Calculations on tetragonal Ba4SiAs4 (space group P42/nmc) with r2SCAN+rVV10 yield a CBM effective mass of 0.55 m_e.
With a Pourbaix diagram (r2SCAN, with tabulated energies of ions and oxides), we obtain for rhombohedral CaHf3N4 (space group R-3m) (pH: 7) a Gibbs free energy relative to the stable Pourbaix phases at 0 V and pH 7 of 1.73 eV/atom, a fraction of non-O, non-H atoms dissolved or released as gas at pH 7 and 0 V of 62 % and a V(O-containing solid products)/V(parent) at pH 7, E = 0 V of 1.1.
With GGA-PBEsol, we obtain for the monoclinic GeSi5 (001) surface (space group P21/m) (9.5 Å layer with hydrogen surface passivation) a surface electron affinity (EA) of 3.77 eV.
Calculations on MgZn7O8 (space group Cm) with r2SCAN+SOC yield a ratio of electrical conductivity to relaxation time at 900 K without doping of 0.00069 ×10¹⁸ per Ω m s.
With r2SCAN+U, we obtain for MnF4 (space group I41/a) a specific heat capacity at constant volume cV (T = 298 K) of 0.738 kJ/(kg K).
Calculations on cubic iron orthogermanate (space group Fd-3m) with DFT (HSE06) yield an energy gap Eg of the HSE06 starting point for one-shot GW of 2.17 eV.
With HSE, we obtain for CsBrF4 (space group Immm) a calculated smallest direct band-gap energy Eg,dir of 5.09 eV.
Calculations on tetragonal IrPt5 (space group P4/mmm) with GGA-PBEsol yield a calculated band gap of 0.00 eV.
With r2SCAN+rVV10, we obtain for non-crystalline Al–Zr–O (37.6 at.% Al, 2 at.% Zr and 60.4 at.% O) (remark: a learned potential made the glass; this method failed its lab check; its conductivities tend to be low) an AF thermal conductivity at 300 K of 1.51 W/m·K and a thermal diffusivity at 300 K of 0.609 mm²/s.
Calculations on hexagonal CaMo3P (space group P-6m2) with r²SCAN yield a ρ of 6.28 g/cm^3, an energy above the convex hull of competing phases of 106 meV/atom, an energy of cohesion of 4.91 eV/atom and an electronic density of states at the Fermi level N(EF) of 0.42 per eV per atom.
With r²SCAN, we obtain for Nb2Si2O8(SO4) (space group Cc) (remark: signs depend on the cell's orientation) an ionic Pockels tensor component r11^ion of 1.64 pm/V, an ionic Pockels tensor component r23^ion of 1.49 pm/V, an ionic Pockels tensor component r42^ion of 1.17 pm/V, an ionic Pockels tensor component r33^ion of 0.92 pm/V, an ionic Pockels tensor component r13^ion of -0.84 pm/V and an ionic Pockels tensor component r31^ion of 0.94 pm/V.
With r²SCAN, we obtain for tetragonal La2Pd5Sn2 (space group P4/mmm) a resistivity × MFP, worst axis of 18.1 ×10⁻¹⁶ Ω m².
Calculations on the orthorhombic BiInTe (100) surface (space group Pnma) (InTe-terminated, with Bi beneath, from the bulk band edges) with r2SCAN+rVV10 yield a surface ionization energy of 5.32 eV.
Calculations on tetragonal CrPd15Sb4 (space group P4/mmm) with r²SCAN yield a magnitude of ms(Cr) with SOC of 3.60 μB.
With r2SCAN+rVV10, we obtain for hexagonal tungsten diselenide (space group P-6m2) an exfoliation energy per unit area of 20.3 meV Å⁻², a layer exfoliation energy (ΔE_exf) of 64 meV/atom, an E_exf (lower-energy stacking) of 22.9 meV Å⁻² and a single-layer ionisation potential of 5.35 eV.
Calculations on hexagonal MnAgGa (space group P63/mmc) with MS-PBEl yield an electronic DOS in a window of about ±0.2 eV centered on the Fermi energy of 0.467 states/eV per atom, a spin polarisation in the vicinity of the Fermi level of -52.51 % and a max. atomic spin moment ms of 3.756 μB.
With r²SCAN, we obtain for tetragonal ordered LaMg0.5Zn1.5Pd2 (space group P-4m2) a B0 of 92 GPa.
Calculations on tetragonal Al2Te5 (space group I4/m) with HSE06+SOC yield a S (undoped, τ ∝ 1/DOS, 900 K) of -606 uV/K.
As measured, KCoF3 (Pm-3m) has an electronic permittivity of 2.25 (cubic perovskite). With PBEsol+U, we obtain for perovskite potassium cobalt trifluoride (space group Pm-3m) (at the r2SCAN+D4 geometry) (remark: on the structure from r²SCAN+D4) a clamped-ion dielectric permittivity ε(∞) of 2.57.
Calculations on orthorhombic BaAlGaSe4 (space group Ama2) (uniaxially strained by -1.5% along [001]) with HSE yield a calculated smallest direct gap of 3.520 eV.
With r²SCAN, we obtain for Sr3ScIn12 (space group P4/mmm) a real permittivity ε′ at 633 nm of -22 and an imaginary part of the dielectric constant at a wavelength of 633 nm of 17.
Calculations on tetragonal WAl (space group P4/mmm) with AM05 (remark: without LO-TO splitting) yield a top zone-centre optical mode of 340 1/cm.
With r2SCAN with HSE06 band edges, we obtain for N on O's site in M'-LuTaO4 (space group P2/c) (site 4g at 0.27 0.43 -0.0) (remark: further charges may be stable) a no. of unpaired electrons for defect charge +3 of 0.00, a no. of unpaired electrons for defect charge +2 of 1, a no. of unpaired electrons for defect charge 0 of 1 and a no. of unpaired electrons for defect charge -1 of 0.00.
In experiments on B4C (R-3m), the density is 2.5 g/cm³ (bulk ceramic). In experiments on B4C (rhombohedral, R-3m), the cohesive energy is 6.36 eV per atom (atomization energy from thermochemical data at 298 K). With r²SCAN, we obtain for triclinic boron carbide (space group P1) an energy above hull (E_hull) of 103 meV/atom, an energy of cohesion of 6.50 eV/atom and a ρ of 2.45 g/cm^3.